First-principles data

tetragonal Ti5CuGa4 (space group P4/mmm) was studied in DFT-r2SCAN, where its 3d-projected electron count per Ti site in the occupied bands equals 3.0, its occupied Ti 3d band center relative to the Fermi level equals -1.57 eV, its 3d-projected electron count per Cu site in the occupied bands equals 9.6, its occupied Cu 3d band center relative to the Fermi level equals -3.41 eV, its 4s-projected electron count per Ga site in the occupied bands equals 1.1 and its occupied Ga 4s band center relative to the Fermi level equals -7.02 eV.
In experiments on unstrained HfB2 (P6/mmm), the volume is 9.90 Å³/atom (diffraction). Within DFT-PBEsol, hexagonal HfB2 (uniaxially strained by +2% along [1-100]) is found to have a V/N of 9.9 A^3/atom.
Within DFT-r2SCAN, monoclinic Rh7Sn3 (space group C2/m) is found to have a bulk modulus B of 209 GPa.
rhombohedral CsLaSeS (space group R3m) was studied in r2SCAN+rVV10 shifted to the HSE06 gap, where its long-wavelength limit of the optical refractive index n∞ equals 2.18, its high-frequency relative permittivity equals 4.77, its n(589 nm) equals 2.30, its birefringence Δn at long wavelengths equals 0.080, its birefringence (λ = 589 nm) equals 0.105 and its constringence equals 13.
trigonal Rb2Pa(PO4)2 (space group P-3) was studied in DFT-r2SCAN, where its formation energy relative to the convex hull equals 0.0 meV/atom, its cohesion energy equals 5.69 eV atom⁻¹, its crystallographic density Dx equals 4.06 g cm⁻³ and its formation energy per atom including spin-orbit coupling equals -2.819 eV atom⁻¹.
Holes in trigonal K3Nb3O6(BO3)2 (space group P31m) was studied in HSE06 + spin-orbit coupling, where its 900 K Seebeck coefficient when doped to 1e+18 carriers per cubic centimeter equals 902 uV/K, its 900 K Seebeck coefficient when doped to 1e+19 carriers per cubic centimeter equals 704 uV/K, its 900 K Seebeck coefficient when doped to 1e+20 carriers per cubic centimeter equals 505 uV/K and its 900 K Seebeck coefficient when doped to 1e+21 carriers per cubic centimeter equals 309 uV/K.
Within DFT-r2SCAN, monoclinic C15H16N2O5 (space group P2_1) is found to have a r²SCAN energy gap without spin-orbit interaction of 2.84 eV.
hexagonal La2In (space group P6_3/mmc) was studied in DFT-PBEsol, where its bulk modulus B equals 45 GPa.
Within DFT-HSE06, a Pb-on-Tl substitution (PbTl) in cubic Li3TlTiS4 (space group P-43m) is found to have a (+/0) CTL above the VBM of 2.77 eV and a (+/0) CTL below the CBM of 0.83 eV.
Within r2SCAN+rVV10, Cs2Yb2SbP (space group P4mm) is found to have a real part of the dielectric function at 633 nm of 6.9 and an ε2 at 633 nm of 1.2.
Within r2SCAN+U, monoclinic TlCuAsO4 (space group C2/c) is found to have a mean Bader atomic volume of thallium of 31.9 Å³, a mean Bader atomic volume of copper of 12.2 Å³, a mean Bader atomic volume of arsenic of 7.7 Å³ and a mean Bader atomic volume of oxygen of 15.2 Å³.
Within DFT-r2SCAN, cubic Cu24Al7Sn (space group Pm-3m) is found to have a bulk modulus B of 148 GPa.
hexagonal CoNi3 (space group P6_3/mmc) was studied in DFT-r2SCAN, where its crystallographic density Dx equals 9.21 g cm⁻³, its energy above the lowest-energy combination of other phases equals 37 meV/atom, its cohesion energy equals 4.65 eV atom⁻¹ and its density of states at the Fermi level equals 1.29 per eV per atom.
monoclinic NbOI3 (space group C2) (300 K) was studied in r2SCAN+rVV10, where its median vg of heat-carrying phonons along the direction of lowest κ equals 0.95 km/s and its median lifetime of phonons carrying heat along the worst-conducting direction equals 10 ps.
Within DFT-r2SCAN, tetragonal Hf2Pd2Ag2InAl (space group P-4m2) is found to have a position of the reflectivity dip of 500 nm and a R_min at the reflectivity dip of 36 %.
Within PBEsol+SOC, orthorhombic VRh (space group Cmmm) (+3% biaxial strain parallel to (100)) is found to have a DOS within ~0.2 eV of EF of 0.767 states/eV per atom and a mean Fermi velocity ⟨vF⟩ of 2.462 10⁵ m/s.